Simulation summary

Ca3BCNCl2 (Pnma)
functional: HSE06 hybrid DFT
high-frequency relative permittivity: 3.82
refraction index: 1.95
birefringence: 0.172
sub-gap reflectivity R: 0.104
electronic dipole polarizability: 17.2 Å³ per formula unit

diamond cubic Si (Fd-3m), Cl_{i}–Sn_{Si} complex
functional: HSE06 hybrid DFT
remark: Sn_Si–Cl_i(+1) is lower with its parts further apart
total magnetic moment in charge state +1: 0 μB

NdSe2 (P21/c), at 300 K
functional: r2SCAN+rVV10
lattice thermal conductivity: 2.4 W/(m K)
κ_lat without phonon-isotope scattering: 2.5 W/(m K)
lattice thermal conductivity at a grain size of 100 nm: 1.9 W/(m K)
lattice heat diffusivity: 1.5 mm²/s
isochoric heat capacity Cv: 1.62 MJ/(m³ K)
anharmonic phonon line width in % of frequency (heat-capacity-weighted average): 1.3

Sn2RuNiNb2 (I-42d)
functional: r2SCAN meta-GGA
rms vibrational amplitude of tin in the c direction at 298 K: 0.066 angstrom
298 K rms displacement ⟨u_⊥c²⟩^(1/2) of tin atoms: 0.066 angstrom

SnInSrBa (Amm2)
functional: r2SCAN meta-GGA
density of states at the Fermi energy: 0.42 per eV per atom

LaVB4 (P6/mmm)
functional: r2SCAN meta-GGA
nearest-neighbour B–B distance: 1.78 angstrom
shortest V–B distance: 2.33 angstrom
shortest La–B distance: 2.91 angstrom

orthorhombic Ni2Si
functional: r2SCAN meta-GGA
λ: 0.32
relative contribution of the three lowest phonon branches to λ: 31 %
superconducting transition temperature: 0.00 K
T_c (anisotropic): 0.00 K
phonon-enhanced Sommerfeld coefficient: 4.9 mJ/(K² mol of formula units)
N(E_F) for both spins: 0.53 per eV per atom

BeSe (P-3m1)
functional: r2SCAN+rVV10 shifted to the HSE06 gap
static refractive index n(0): 2.30
high-frequency relative permittivity: 5.27
refractive index at 589 nm: 2.37
Δn (long-wavelength limit): 0.029
birefringence value (Δn) at λ = 589 nm: 0.032
Abbe's number: 25
experiment: BeSe (F-43m): electronic permittivity 6.1

GaZnLaSr (F-43m)
functional: r2SCAN meta-GGA
N_4d(E_F) of Sr in states/(eV·Sr atom): 0.47
N_5d(E_F) of La in states/(eV·La atom): 0.66
N_4f(E_F) of La in states/(eV·La atom): 0.12
N_3d(E_F) of Zn in states/(eV·Zn atom): 0.005
N_4s(E_F) of Ga in states/(eV·Ga atom): 0.031
N_4p(E_F) of Ga in states/(eV·Ga atom): 0.26

In2Se (P6_3/mmc)
functional: r2SCAN meta-GGA
net magnetic moment μ: 0.00 μB per atom

CdBaNaAs (P4/nmm)
functional: r2SCAN meta-GGA
density of states within about 0.2 eV of the Fermi energy: 0.484 states/eV per atom
c11: 29.61 GPa
c12: 30.22 GPa
c13: 16.61 GPa
c33: 31.06 GPa
c44: 6.44 GPa

K2S (P6_3/mmc)
functional: r2SCAN+rVV10
atomic volume: 27.6 Å³ per atom
experiment: K2S (Fm-3m): volume 33.65 Å³/atom (diffraction)

CsPdI2Br6 (C2)
functional: r2SCAN+rVV10
convex hull distance ΔE_hull: 104 meV atom⁻¹
E_coh: 2.23 eV/atom
density: 3.94 g/cm3
formation energy with SOC: -0.527 eV/atom

zinc-blende AlAs (F-43m), O on As's site next to O on As's site
functional: r2SCAN meta-GGA
remark: the host may rearrange around O_As–O_As(0)
metastable transition level ε(0/+1) measured from the VBM: 0.34 eV

Ba2Nb2O7 (Cmc21), O vacancy, site 4a at 0 0.3 0.21
functional: r2SCAN with HSE06 band edges
remark: further charges may be stable
transition level ε(+1/+2) measured from the VBM: 3.53 eV

InRh6Zr5 (Immm)
functional: r2SCAN meta-GGA
absorptive part of the interband relative permittivity at 3 eV: 15
absorptive part of the interband relative permittivity at 5 eV: 14

Sn6EuNa8 (P2_1/m), europium-151 Mössbauer spectra
functional: r2SCAN meta-GGA
Eu isomer shift δ (vs. EuF3): -10.9 mm/s
europium nuclear quadrupole coupling e²Qq: -5.07 mm/s
EFG tensor eigenvalue V_zz for Eu: -4.03 ×10²¹ V/m²
EFG asymmetry (Eu): 0.41

CsCeBN4C (P-1)
functional: r2SCAN meta-GGA
net magnetic moment μ: 0.00 μB per atom

IrNaS2 (P-3m1)
functional: DFT (PBEsol)
B_0: 78 GPa

TiCa2O4 (Pnma), N_{O} center, site 4c at 0.05 0.25 0.72
functional: r2SCAN with HSE06 band edges
remark: further charges may be stable
number of unpaired electrons in the +3 charge state: 0.00
number of unpaired electrons in the 0 charge state: 1
number of unpaired electrons in the -1 charge state: 0.00

Ni3Ti3GeSi2 (P-62m)
functional: r2SCAN meta-GGA
number of electrons in occupied 3d states per Ti atom: 3.0
centroid of the occupied Ti 3d PDOS (E_F = 0): -2.17 eV
number of electrons in occupied 3d states per Ni atom: 8.8
centroid of the occupied Ni 3d PDOS (E_F = 0): -2.39 eV
number of electrons in occupied 4s states per Ge atom: 1.4
centroid of the occupied Ge 4s PDOS (E_F = 0): -9.72 eV

NbW2HfSi4 (Pm)
functional: TM
remark: doubtful: it includes the strain energy of another functional's geometry
ΔE_f: -0.49 eV/atom

NH4C2HO4 (P2_1/c)
functional: r2SCAN+rVV10 shifted to the HSE06 gap
direct optical absorption onset E_onset at 1 μm⁻¹: 5.71 eV
calculated absorption onset energy minus bandgap: 0.90 eV
direct optical absorption onset E_onset at 10 μm⁻¹: 6.25 eV
direct optical absorption coefficient α at λ = 589 nm: 0.00 per μm
ideal solar cell efficiency η (thickness L = 0.5 μm, direct absorption): 0.0 %

SnCo2Mn4Si (P-4m2)
functional: DFT (PBEsol)
remark: doubtful
ΔE_f: -0.18 eV/atom

hexagonal La(0001)/cubic LaMg(111) junction
functional: r2SCAN+rVV10
W_sep: 1.64 J/m^2
smallest cross-interface atomic separation: 3.07 angstrom
contact potential: 0.876 eV

FeZn2SbO6 (R3)
functional: r2SCAN+U
ΔE_f: -1.69 eV/atom

ZnBr2 (I4_1/acd)
functional: r2SCAN+rVV10 and r2SCAN
Fröhlich α (electrons): 1.40
polaron binding energy for electrons: 32 meV
polaron-renormalized electron effective mass: 0.43 m_e
Fröhlich electron-phonon coupling parameter for holes: 3.41
E_b (hole polaron): 79 meV
average LO phonon energy: 22 meV

Mn6NiRh (P4/mmm)
functional: r2SCAN meta-GGA
number of electrons in occupied 3d states per Mn atom: 5.6
centroid of the occupied Mn 3d PDOS (E_F = 0): -3.42 eV
number of electrons in occupied 3d states per Ni atom: 8.9
centroid of the occupied Ni 3d PDOS (E_F = 0): -2.36 eV
number of electrons in occupied 4d states per Rh atom: 8.5
centroid of the occupied Rh 4d PDOS (E_F = 0): -3.02 eV

w-AlN, N_{Al} center, in the growth that favours it most
functional: r2SCAN with HSE06 band edges
remark: further charges may be stable
ΔE_f(q = -4) with the Fermi energy at the VBM: 25.09 eV

GdBiO2I2 (P4mm)
functional: r2SCAN+rVV10 shifted to the HSE06 gap
direct optical absorption onset E_onset at 1 μm⁻¹: 3.07 eV
calculated absorption onset energy minus bandgap: 0.48 eV
direct optical absorption onset E_onset at 10 μm⁻¹: 3.89 eV
direct optical absorption coefficient α at λ = 589 nm: 0.00 per μm
ideal solar cell efficiency η (thickness L = 0.5 μm, direct absorption): 3.0 %

Y2RuIr (Fm-3m)
functional: r2SCAN meta-GGA
ΔE_f: -0.61 eV/atom

C14H17BrN2 (P2_1)
functional: r2SCAN+rVV10 shifted to the HSE06 gap
b-axis refractive index at 589 nm: 1.68
principal index of refraction at λ = 589 nm with vibration direction 35° from c: 1.79
refractive index n at 41° from [100] (λ = 589 nm): 1.86